DFT results

According to r2SCAN, γ-lithium iodate has a theoretical density of 4.24 g cm⁻³, a decomposition energy (negative if stable) of -64 meV/atom and a cohesive energy per atom of 3.27 eV per atom. As measured, LiIO3 (α, hexagonal, P63) has a density of 4.5 g/cm³ (293 K). According to B3LYP, CoZnTe2 (P-4m2) (+3% (001) biaxial strain, out-of-plane dimension fixed) has a net magnetic moment μ of 0.00 μB per atom. At the HSE06 level, MgHAsO4 (P2/c) shows a theoretical Eg of 5.27 eV. According to PBEsol, titanium (Fm-3m) (8 GPa) has an average DOS within approximately ±0.2 eV of the Fermi level of 1.524 states/eV per atom, an average vF of 3.859 10⁵ m/s, an isotropically averaged Drude plasma energy of 6.474 eV and a mean ρ0 × λ over crystal directions of 4.921 10⁻¹⁶ Ω m². Experimentally, Ti (P63/mmc) at ambient pressure has a plasma energy of 2.52 eV (Drude fit by eye to infrared optical constants). At the r²SCAN+rVV10 level, LaPtBe12 (Fm-3c) shows a theoretical density of 4.74 g cm⁻³, a cohesive energy per atom of 4.22 eV per atom and a D(EF) of 0.222 per eV per atom. At the diffusion Monte Carlo on cohesion (with LDA's fixed nodes, against r²SCAN+rVV10) level, rhombohedral aluminium carbide (R-3m) shows a DMC correction to the cohesive energy of -0.14 eV per atom. According to r²SCAN+rVV10, NH4Na2I3 (I-42m) has a frequency of the lowest-lying optical mode of -253 cm^-1 and a wavenumber of the highest vibrational mode at the Brillouin zone center with TO–LO splitting of 3400 cm^-1. According to PBE, KNaNi2F6 (Fm-3m) has a volume of 13.0 Å³ per atom. According to r²SCAN+D4, Sb6SeTe8 (Cm) (remark: doubtful: it includes the strain energy of another functional's geometry) has a formation energy of -0.14 eV per atom. At the r2SCAN level, SrGeH (Cmcm) shows a r2SCAN resistivity of a square wire of width 8 nm at 300 K of 34.1 μΩ·cm. At the r2SCAN level, CdH (Fm-3m) shows a theoretical density of 6.92 g cm⁻³, a decomposition energy (negative if stable) of 625 meV/atom, a cohesive energy per atom of 1.08 eV per atom and a D(EF) of 0.40 per eV per atom. At the PBEsol level, CaRe2Si2 (I4/mmm) shows a net magnetic moment μ of 0.00 μB per atom.